When unstrained La4Ti3O12 (R-3) is measured, the band gap is 3.95 eV (powder, diffuse reflectance onset). Within HSE06, lanthanum titanium oxide (La4Ti3O12) in R-3, No. 148 (+2.4% equibiaxial strain in (11-20), other strain components zero) is found to have a calculated direct band gap of 4.560 eV.
single-layer HfS2 on an In (001) electrode was studied in r²SCAN+rVV10 with HSE06 band edges (remark: this method failed a lab check: a barrier's change between two contacts, against spectra), where its Schottky barrier to the conduction band equals 0.273 eV and its Schottky barrier to the valence band equals 1.78 eV.